With r²SCAN, we obtain for Co2MnV (#225) a site magnetic moment (max.) of 3.36 Bohr magnetons, a volume magnetization μ_0M of 1.45 T, a Fermi-level spin polarization magnitude of 74 % and an energy of the lowest non-ferromagnetic order relative to the ferromagnetic state of 110 meV per magnetic atom.
Calculations on GaLi (#227) with vdW-DF2 yield an atomic volume of 17.2 Å³ per atom. Experiment gives it a volume of 14.54 Å³/atom (diffraction).
Calculations on alpha-tin monoxide with optB86b-vdW yield an atomic volume of 17.7 Å³ per atom. Experimentally, it has a volume of 17.46 Å³/atom (diffraction).
With GGA-PBEsol, we obtain for rock-salt zirconium carbide (#225) a square-wire resistivity ρ (w = 8 nm, T = 300 K) of 44.0 μΩ·cm.